{"formula": "KPu2Cl6", "sg": "P-31m", "xc": "r2SCAN+rVV10", "magnetic moment [μB per atom]": 1.22}
{"formula": "MgIrZn", "sg": "Amm2", "xc": "r2SCAN meta-GGA", "density of states within about 0.4 eV of the Fermi level [states/eV per atom]": 0.267}
{"formula": "BaLaAuS3", "sg": "Pnma", "xc": "r2SCAN+rVV10", "quadrupole coupling size (La) [MHz]": 19.3, "highest NQR line (La) [MHz]": 4.13}
{"formula": "Hf2IrAl3", "sg": "R-3m", "xc": "r2SCAN meta-GGA", "shear modulus [GPa]": 107, "Young's modulus [GPa]": 263, "Poisson ratio": 0.23, "density [g/cm³]": 10.5, "hydrostatic bulk modulus [GPa]": 164, "universal anisotropy index": 0.04}
{"formula": "rhombohedral Ni3C", "case": "absolute temperature 600 K", "xc": "r2SCAN meta-GGA", "frequency below which heat is carried (50%) [cm-1]": 97, "frequency below which heat is carried (90%) [cm-1]": 284}
{"formula": "Pd2AgZn6", "sg": "P-62m", "xc": "DFT (PBEsol)", "volume [Å³ per atom]": 14.3}
{"formula": "CaPd6Ag", "sg": "P4/mmm", "xc": "r2SCAN meta-GGA", "density [g/cm³]": 10.05, "energy above competing phases [meV/atom]": 37, "cohesive energy [eV/atom]": 3.96, "states at Fermi level [per eV per atom]": 0.93}
{"formula": "Ba3Al2MoO8", "sg": "P-3m1", "xc": "r2SCAN+U", "electron effective mass [electron masses]": 5.00}
{"formula": "Mn15O16", "sg": "I41/amd", "case": "ion: Cu, by: interstitial, directions: 1", "xc": "r2SCAN+U (on a learned potential's structures, which DFT didn't relax again where its forces were small, with any size correction from that potential's own relaxations)", "remark": "here with no correction for the supercell's size", "migration barrier for interstitial Cu along the easiest path [eV]": 3.35}
{"formula": "SiF4", "sg": "I-43m", "case": "at 6 GPa", "xc": "r2SCAN+D3(BJ)", "volume [Å³ per atom]": 11.7, "lab value": "SiF4 (I-43m) at ambient pressure: volume 15.83 Å³/atom (diffraction)"}
{"formula": "MgNi2O4", "sg": "Cm", "xc": "r2SCAN+U", "calculated band gap [eV]": 0.00}
{"formula": "La2O2(SO4)", "sg": "C2/c", "case": "(110)-oriented surface", "xc": "r2SCAN+rVV10", "surface energy [J/m²]": 0.94}
{"formula": "Sr3ZnGa2", "sg": "Cmmm", "xc": "r2SCAN meta-GGA", "states at the Fermi level per eV per atom of its element (Sr 4d)": 0.50, "states at the Fermi level per eV per atom of its element (Zn 3d)": 0.005, "states at the Fermi level per eV per atom of its element (Ga 4s)": 0.031, "states at the Fermi level per eV per atom of its element (Ga 4p)": 0.73}
{"formula": "Rb2Ag2HfTe4", "sg": "C222", "xc": "r2SCAN+rVV10", "elastic constant (C11) [GPa]": 43.1, "elastic constant (C12) [GPa]": 14.9, "elastic constant (C13) [GPa]": 12.7, "elastic constant (C22) [GPa]": 35.9, "elastic constant (C23) [GPa]": 14.9, "elastic constant (C33) [GPa]": 44.1}
{"formula": "P63/mmc Zr3Al3C5 (0001)/Fm-3m CrN (100)", "xc": "r2SCAN+rVV10", "remark": "this method failed a lab check: work of separation", "work of separation [J/m²]": 2.72}
{"formula": "TiNi9Ge2", "sg": "P4/mmm", "xc": "r2SCAN meta-GGA", "absorption of a small sphere in water (400 to 700 nm) [μm²/μm³]": 13, "absorption of a small sphere in water (700 to 1350 nm) [μm²/μm³]": 2.4}